DFT results

When B3 beryllium telluride (start: r²SCAN) is calculated with G0W0@r2SCAN, the least direct gap by G0W0 from r2SCAN is 5.07 eV and the excess of the least direct gap over the band gap by G0W0 from r2SCAN is 1.82 eV. When it is measured, the smallest direct gap is 4.2 eV.
When wurtzite boron phosphide (start: r²SCAN) is calculated with G0W0@r2SCAN, the least direct gap by G0W0 from r2SCAN is 3.80 eV and the excess of the least direct gap over the band gap by G0W0 from r2SCAN is 1.89 eV. In the lab, BP (F-43m) shows a smallest direct gap of 4.25 eV (film, photo- and electroreflectance).
We ran G0W0@r2SCAN on NaInSn2 (P212121, orthorhombic) (start: r²SCAN) and found that its least direct gap by G0W0 from r2SCAN is 0.72 eV and its excess of the least direct gap over the band gap by G0W0 from r2SCAN is 0.24 eV.
When B28C3 (P1, triclinic) (start: r²SCAN) is calculated with G0W0@r2SCAN, the least direct gap by G0W0 from r2SCAN is 2.38 eV and the excess of the least direct gap over the band gap by G0W0 from r2SCAN is 0.00 eV.
We ran G0W0@r2SCAN on Al2WO6 (Pbcn) (start: r²SCAN) and found that its least direct gap by G0W0 from r2SCAN is 4.55 eV and its excess of the least direct gap over the band gap by G0W0 from r2SCAN is 0.02 eV.